Computed values

Formula, Symmetry, Theory, E_form [eV atom⁻¹], measured
Ag2RuLa8, "C2/m, monoclinic", r²SCAN, -0.17, -
VTiGe, "I4/mmm, tetragonal", rev-vdW-DF2, -0.53, -
YOF, "C2/c, monoclinic", r²SCAN, -4.18, "YOF (R-3m): formation enthalpy = -1235 kJ/mol (powder, 298 K, oxide melt drop solution calorimetry)"
NiTaS3, "P2_1/m, monoclinic", r2SCAN+rVV10, -0.86, -
TaBaTlS4, "P2_1/m, monoclinic", r2SCAN+rVV10, -1.41, -
Al4Ru3MnMg4, "Immm, orthorhombic", GGA-PBEsol, -0.11, -
CrSr3O5, "I4/mcm, tetragonal", r2SCAN+U, -2.83, -
Rb2SeBr4Cl2, I4/mmm, r2SCAN+rVV10, -1.17, -
Ce5Ge3C, "P6_3/mcm, hexagonal", r²SCAN, -0.72, -
PuBa2CsO6, "P2_1/c, monoclinic", r2SCAN+U, -2.71, -
TlKSe2, "I4/mcm, tetragonal", HSE, -0.74, -
Fe7AlB6, Pmma, r²SCAN, -0.27, -